Calculated properties

Y3Ga5O12 (Ia-3d) by r²SCAN -> volume 11.6 Å³ per atom; vs experimental value: volume 11.55 Å³/atom (diffraction)
tetragonal Th2SbN (P4/nmm) by r²SCAN -> volume 24.8 Å³ per atom
triclinic GaAgSO (P1), P1 chemical order, 55% hetero-pairs by r²SCAN (remark: doubtful: a label or description may not fit the structure that was computed) -> volume 17.1 Å³ per atom
orthorhombic Cd3SeS2 (Fdd2) by r²SCAN -> volume 26.5 Å³ per atom
Nb3Ru (Cmcm), +2% biaxial strain in the (001) plane by PET-OMAD-S (machine-learned potential) -> volume 16.7 Å³ per atom
L-Mg2NF by SevenNet-l3i5 (machine-learned potential) -> volume 11.3 Å³ per atom; vs experimental value: volume 11.00 Å³/atom (diffraction)
Mn3Bi (Cmcm) by MACE-MPA-0 (machine-learned potential) -> volume 16.8 Å³ per atom
Mg3CdSe4 (P-43m) by r²SCAN+rVV10 -> volume 26.6 Å³ per atom
GeSi11 (P31m) by GGA-PBEsol -> volume 20.2 Å³ per atom
chalcopyrite CdGeP2 (I-42d) by r²SCAN -> volume 22.5 Å³ per atom; vs experimental value: volume 22.15 Å³/atom (diffraction)
trigonal Cd3Pt2 (P-3m1) by HSE03 -> volume 20.0 Å³ per atom
rhombohedral BiLi6NaO6 (R-3m) by r²SCAN -> volume 10.4 Å³ per atom